Computed values

ZrTi2S6 in P21/m
functional: r²SCAN+rVV10
ΔH_f: -1.59 eV atom⁻¹

AcO6TaTi in P-31c, no. 163
functional: HSE06 hybrid DFT
theoretical energy gap: 5.21 eV

Ca–P pair in GaN
functional: VASP (PBE+U)
trap energy measured from the top of the valence band: 1.003 eV
photoluminescence energy: 1.90 eV
radiative C_n: 0.184 10⁻¹³ cm³/s

Ca2Fe3O8 in C2, no. 5
functional: r2SCAN meta-GGA
density: 4.17 g/cc
decomposition energy (negative if stable): 19 meV per atom
energy of cohesion: 5.20 eV atom⁻¹

BeO4W in F-43m, no. 216
functional: GGA-PBEsol
remark: without LO-TO splitting
maximum zone-center phonon frequency (no LO-TO splitting): 1076 cm^-1

HfRhSn in P-62m
functional: r2SCAN meta-GGA
G-modulus: 60 GPa
modulus of elasticity: 159 GPa

Cs3Bi2Br9 in P-3m1
functional: HSE06+D3
theoretical energy gap: 3.12 eV
observed: optical gap 2.84 eV (at the exciton peak, at room temperature, by spectroscopic ellipsometry, on a single crystal)

Ge2NbRu in I-4m2, no. 119
functional: GGA-PBEsol
remark: without LO-TO splitting
maximum zone-center phonon frequency (no LO-TO splitting): 280 cm^-1

BF4Na in Pmn21, no. 31
functional: r2SCAN meta-GGA
density: 2.58 g/cc
energy of cohesion: 4.97 eV atom⁻¹
observed: BF4Na (Cmcm): density 2.47 g/cm³ (293.15 K)

C2HfSi in P3m1, no. 156
functional: optB88-vdW
softest optical mode frequency at q = 0 (negative if unstable): 172.4 cm^-1

Al2BaTe4 in P4/nbm, no. 125
functional: r2SCAN meta-GGA
density: 4.62 g/cc
decomposition energy (negative if stable): -71 meV per atom
energy of cohesion: 3.70 eV atom⁻¹

AgGaTe2 in I-42d, no. 122, in the AgInTe2 lattice
functional: GGA-PBEsol
mean nearest-neighbour distance: 2.753 Å
avg. NN distance at the Ga site (4 neighbors): 2.726 Å

B2 CuPd in Pm-3m, no. 221, (110) plane strained biaxially by +3%, remaining dimensions unchanged
functional: GGA-PBE
remark: doubtful
electronic DOS in a window of about ±0.2 eV centered on the Fermi energy: 0.684 states/eV per atom
avg. in-plane stress (+ = tension): 8.974 GPa

H2NiO4Sn in Pc, no. 7
functional: r²SCAN+rVV10
density: 5.24 g/cc
decomposition energy (negative if stable): 42 meV per atom
energy of cohesion: 4.46 eV atom⁻¹

BiLiNaSb in P212121, no. 19
functional: r²SCAN+rVV10
density: 5.25 g/cc
energy of cohesion: 2.39 eV atom⁻¹

ordered Rb0.75Cs0.25Cl0.75I0.25 in Pm-3m, no. 221, [110] axis strained uniaxially by +1%
functional: GGA-PBE
density: 2.952 g/cc
mean nearest-neighbour distance: 3.517 Å
shortest Cl–neighbor distance in the first coordination shell: 3.517 Å
maximum first-shell Cl–neighbour separation r_max: 3.528 Å
⟨ε_⊥⟩: -0.320 %